Calculated properties

Na3FeSc2Ir2O9 (space group P-6m2) | DFT (r2SCAN) | energy relative to competing phases 68 meV per atom
AgZn2GaSe4 (space group Pm), T/K = 300 | DFT (r2SCAN) | lattice thermal conductivity κ_L 1.5 W/(m·K) | isotopically pure lattice thermal conductivity 1.6 W/(m·K) | lattice thermal conductivity κ_L for 100 nm grains 1.2 W/(m·K) | thermal diffusivity of the lattice 0.93 mm²/s | isochoric heat capacity per unit volume 1.65 MJ/(m³ K) | C_v-weighted anharmonic phonon linewidth as % of frequency 3.8
cubic CuFe2O4 (space group Fd-3m) | DFT (r2SCAN) (remark: the magnetic order is undecided) | largest site-resolved magnetic moment 3.83 Bohr magnetons | magnetization 0.16 T | FM stabilisation energy against the most favourable competing order -31 meV per magnetic atom; vs expt.: saturation magnetisation = 0.17 T (spinel, 293 K)
manganese(II) aluminate spinel | B3LYP | bulk modulus B_0 193 GPa; vs expt.: bulk modulus = 200 GPa (single crystal, Brillouin scattering)
gallium sesquiselenide (Ga2Se3) (space group I4_1md), conduction electrons | r2SCAN + spin-orbit coupling | highest power factor normalised by the relaxation time at room temperature 13 ×10¹⁰ W/(m K² s) | highest power factor normalised by the relaxation time at 600 K 33 ×10¹⁰ W/(m K² s) | highest power factor normalised by the relaxation time at 900 K 50 ×10¹⁰ W/(m K² s)
KAg3Zn2Cl8 (space group P-43m) | hybrid DFT (HSE06) | calculated band gap 3.65 eV
Fe2NiB (space group I-4), (001) face | DFT (r2SCAN) | surface energy 2.60 J/m²
ZrTi3S8 (space group R-3m) | DFT (PBEsol) (remark: doubtful: the cell and its end members may not have kept one structure) | excess enthalpy over a mechanical mixture of Fd-3m TiS2 and Fd-3m ZrS2 10.21 meV per atom